Computed values

Task: estimate the DFT-r2SCAN result for Sc4ZrN4 (I4/m).
Answer: calculated band gap 0.0 eV

Q: What does TASK give for zinc-blende AlP?
A: The calculated band gap is 2.5 eV.
Measurements on it find a band gap of 2.45 eV (300 K, indirect absorption edge).

Task: estimate the OFR2 result for Ni6InSb (P-6m2).
Answer: calculated band gap 0.0 eV

Task: estimate the optB88-vdW result for Hf2TaPtS8 (P3m1).
Answer: calculated band gap 0.0 eV

Q: What does vdW-DF give for SBr3 (Cm)?
A: The calculated band gap is 0.6 eV.

Q: What does DFT-HSE06 give for Ba2GeAs2 (P21/c)?
A: The calculated band gap is 0.9 eV.

Task: estimate the r²SCAN+SOC result for HfW2Si2C5 (R3m).
Answer: calculated band gap 0.0 eV

Q: What does BEEF-vdW give for LaRuC2 (Cmcm) (+3% shear strain between [001] and [100])?
A: The calculated band gap is 0.0 eV.

Q: What does HSE12s give for Ru2CuAl3(100) (P4/nmm) (8.5 Å film)?
A: The calculated band gap is 0.0 eV.

Task: estimate the DFT-HSE06 result for Na2Ga2GeSe6 (Fdd2).
Answer: calculated band gap 2.9 eV

Q: What does DFT-HSE06 give for Tl2CaTa2O7 (C2/m)?
A: The calculated band gap is 2.8 eV.

Q: What does DFT-r2SCAN give for Y4Ir3Ga (Pmm2)?
A: The calculated band gap is 0.0 eV.